Within HSE12, a sheet of ZrSe2 (space group P63mc) (2 layers) is found to have a valence band maximum below the vacuum level of 6.37 eV. In the lab, ZrSe2 (P-3m1) shows a surface ionisation energy of 6.12 eV (single crystal, (001) face, photoemission). The (11-20) surface of MgHg2ZnS4 (space group R3m) (4.0 Å film) was studied in AM05, where its valence band maximum below the vacuum level equals 5.82 eV. The (101) surface of Rb3Mn2Cl7 (space group I4/mmm) (ending in half a plane of Cl over MnCl, Cl and Rb, from the bulk band edges) was studied in HSE06 hybrid DFT, where its valence band maximum below the vacuum level equals 7.15 eV. Tb3InS6 (010) (space group Pnnm) (terminated by Tb over S and S, from the bulk band edges) was studied in HSE06 hybrid DFT (remark: 4f levels left out), where its valence band maximum below the vacuum level equals 5.40 eV. Ag2SnTiS4 (110) (space group Pmn21) (slab thickness = 10.5 Å) was studied in MVS, where its valence band maximum below the vacuum level equals 5.83 eV. Within r2SCAN meta-GGA, the (10-10) surface of hexagonal BaTiO3 (space group P63/mmc) (ending in half a plane of Ba2Ti2 over O, from the bulk band edges) is found to have a valence band maximum below the vacuum level of 3.53 eV. The (101) surface of C3H8Cl5N2NaO2Os (space group P-1) (ending in H over O, from the bulk band edges) was studied in r2SCAN+rVV10, where its valence band maximum below the vacuum level equals 5.69 eV. Within HSE06 hybrid DFT, RbSO2F (11-1) (space group P21/m) (terminated by O over SF, from the bulk band edges) is found to have a valence band maximum below the vacuum level of 7.25 eV. Within r2SCAN meta-GGA, M-fergusonite TbNbO4 (010) (terminated by 2 O over Tb, from the bulk band edges) (remark: 4f levels left out) is found to have a valence band maximum below the vacuum level of 7.65 eV. Within GGA-PBEsol, NaO2Cl (001) (space group C2/c) (slab thickness = 11.4 Å) is found to have a valence band maximum below the vacuum level of 4.99 eV. cubic HfV2O7 (100) (space group Pa-3) (terminated by O over V, from the bulk band edges) was studied in r2SCAN meta-GGA, where its valence band maximum below the vacuum level equals 9.28 eV. Within HSE06 hybrid DFT, Ag2MgSnS4 (112) (space group I-4) (terminated by half a plane of S over Ag2MgSn, from the bulk band edges) is found to have a valence band maximum below the vacuum level of 7.59 eV. The (110) surface of Cu2In2SeS3 (space group C2) (ending in Se over In, from the bulk band edges) was studied in r2SCAN meta-GGA, where its valence band maximum below the vacuum level equals 5.08 eV. The (100) surface of ZnIn2Se4 (space group I-4) (ending in Se over Se and ZnIn2, from the bulk band edges) was studied in HSE06 hybrid DFT, where its valence band maximum below the vacuum level equals 6.91 eV. Within HSE06 hybrid DFT, fergusonite YNbO4 (110) (space group C2/c) (terminated by YO over O, from the bulk band edges) is found to have a valence band maximum below the vacuum level of 6.35 eV. Within r2SCAN meta-GGA, In on the Mn site in a sheet of HMnCl3 (substitution level 1/6) (remark: not the ground state; doubtful) is found to have a valence band maximum below the vacuum level of 5.60 eV. Within HSE06 hybrid DFT, antiferroelectric KCN (100) (terminated by KCN over KCN, from the bulk band edges) is found to have a valence band maximum below the vacuum level of 7.14 eV. BaPdO3 (100) (space group C2/m) (slab thickness = 4.9 Å) was studied in r2SCAN+rVV10, where its valence band maximum below the vacuum level equals 3.68 eV. Within r2SCAN+D3(BJ), the (100) surface of ScAlO3 perovskite (space group Pnma) (5.2 Å film) is found to have a valence band maximum below the vacuum level of 6.19 eV. SrCaSi (101) (space group Pnma) (terminated by SrSi over Sr, from the bulk band edges) was studied in r2SCAN meta-GGA, where its valence band maximum below the vacuum level equals 2.95 eV. Within HSE06 hybrid DFT, the (100) surface of Ba2MgUO6 (space group Fm-3m) (ending in MgUO4 over Ba2O2, from the bulk band edges) is found to have a valence band maximum below the vacuum level of 5.51 eV. Within r2SCAN+rVV10, AlTe (0001) (space group P63/mmc) is found to have a valence band maximum below the vacuum level of 5.23 eV. NbIrS4 (001) (space group Pmn21) (terminated by S over S, S, S and Nb2Ir2, from the bulk band edges) was studied in r2SCAN+rVV10, where its valence band maximum below the vacuum level equals 6.08 eV. Within r2SCAN meta-GGA, the (110) surface of Ag2AlBSe4 (space group I-4) (ending in Se over AgAl, from the bulk band edges) is found to have a valence band maximum below the vacuum level of 5.70 eV.